Simulation summary

When ScAsSe3 (space group P21/m) is calculated with r2SCAN, the theoretical E_g (direct) is 1.052 eV.
We ran r2SCAN on intermetallic NiZn3 (space group P63/mmc) and found that its formation energy is -0.2 eV per atom.
We ran HSE06 on intermetallic Sr2PtCo3 (space group R-3m) and found that its density of electronic states g(E) within roughly 0.2 eV on either side of the Fermi level is 0.370 states/eV per atom, its spin polarisation near the Fermi level is -48.13 % and its maximum local spin moment is 1.965 μ_B.
We ran r2SCAN on intermetallic MnFe2Co3 (space group P4/mmm) and found that its linear strain along a (%) per 1% increase in volume is 0.33 and its percentage lattice strain Δc/c at 1% volume dilatation is 0.35.
In the lab, Zn2VN3 (alloy, P63mc) shows a band gap of 2.15 eV (film, optical transmittance edge). We ran HSE06 on Zn2VN3 (zinc vanadium nitride) (space group Cmc21) and found that its theoretical E_g (direct) is 2.53 eV and its theoretical E_g^SOC is 2.34 eV.
We ran r2SCAN+rVV10 on C17H16O5 (space group P-1) and found that its hull distance is 275 meV per atom, its E_coh is 5.00 eV per atom and its mass per unit volume is 1.46 g/cm^3.
We ran r2SCAN+rVV10 on orthorhombic germanium monosulfide (001) on cubic titanium nickel tin (110) and found that its work of separation (WoS) is 1.62 J/m2, its minimum interfacial distance is 2.17 Å and its interface dipole potential is 0.141 eV.
We ran r2SCAN on La5O4(SeO3)2Br3 (space group C2/m) and found that its hull distance is 0.0 meV per atom, its E_coh is 5.61 eV per atom and its mass per unit volume is 5.44 g/cm^3.
When Cs2CdZrO4 (cesium cadmium zirconium oxide) (space group I-4) is calculated with LAK (remark: doubtful: it includes the strain energy of another functional's geometry), the formation energy is -2.4 eV per atom.
When intermetallic Pd3Au3In2 (space group Pmmm) is calculated with r2SCAN, the total DOS at the Fermi energy calculated with SOC is 0.34 per eV per atom.
We ran PBEsol on intermetallic CrGa (space group Cmcm) and found that its lowest q = 0 optical phonon frequency ν_opt (minus sign if imaginary) is 55.53 1/cm.
When NiGaSi (nickel gallium silicide) (space group P4/nmm) is calculated with r2SCAN, the volume-normalized absorption cross section of a small nanosphere in water (400–700 nm) is 15 μm²/μm³ and the volume-normalized absorption cross section of a small nanosphere in water (700–1350 nm) is 6.4 μm²/μm³.
When t-ZrO2 is calculated with r2SCAN, the m_e* in the ab plane is 0.68 m_0 and the conduction-band effective mass along c is 2.4 m_0.
When the aluminum self-interstitial in rhombohedral Al4C3 (space group R-3m) is calculated with r2SCAN with HSE06 band edges (remark: further charges may be stable), the ZPL (e⁻ capture at q = +3) is 1.15 eV, the Franck–Condon relaxation energy on electron trapping by the +3 charge state is 0.39 eV, the mean energy of the phonons coupled to electron capture by a center of charge +3 is 62 meV, the lower-bound Huang-Rhys factor for capture of an electron by the defect with charge +3 is 6.2, the classical energy barrier to non-radiative electron capture by the defect in charge state +3 is 0.37 eV and the peak photon energy emitted if electron capture by the +3 charge state is radiative is 0.76 eV.
When Li2AgMnCl6 (lithium silver manganese chloride) (space group P1) is calculated with r2SCAN+rVV10, the maximum local spin moment is 3.881 μ_B.
We ran r2SCAN on intermetallic CaIrIn2(010) (space group Cmcm) and found that its vacuum work function is 2.8 eV.
When YZn3 on InAlAs2(110) is calculated with r2SCAN with HSE06 band edges (remark: this method failed its lab check), the φ_Bn is 0.39 eV and the φ_Bp is 0.97 eV.
When intermetallic Mg5TiSn2 (space group C222) is calculated with LDA, the V/N is 20 Å³/atom.
When WC-type NbN (space group P-6m2) (-3% uniaxial strain along [11-20]) is calculated with AM05, the lowest q = 0 optical phonon frequency ν_opt (minus sign if imaginary) is 537.2 1/cm.
We ran r2SCAN+rVV10 on Cs2Re2S5 (space group R-3c) and found that its magnitude of the Re quadrupole coupling constant is 506 MHz and its Re NQR frequency ν_NQR (highest line) is 152 MHz.
We ran r2SCAN on Sc2Ti4Al3N3 (space group C2/c) and found that its worst-axis ρ_0λ is 49.8 ×10⁻¹⁶ Ω m².
We ran r2SCAN on Ni2ZrIn (space group Pmma) and found that its mean net atomic charge of Ni from Bader analysis is -0.58 e, its mean net atomic charge of Zr from Bader analysis is 1.50 e and its mean net atomic charge of In from Bader analysis is -0.34 e.
When InGaI2 (space group R-3m) is calculated with r2SCAN+rVV10 shifted to the HSE06 gap, the refractive index at 589 nm (E ⊥ c) is 3.29 and the RI at 589 nm (along c) is 3.35.
We ran r2SCAN on intermetallic CePt2In (space group P63/mmc) and found that its In-site V_zz is 15.9 ×10²¹ V/m², its EFG asymmetry parameter η at the In site is 0.00, its magnitude of the In quadrupole coupling constant is 296 MHz and its In NQR frequency ν_NQR (highest line) is 49.4 MHz.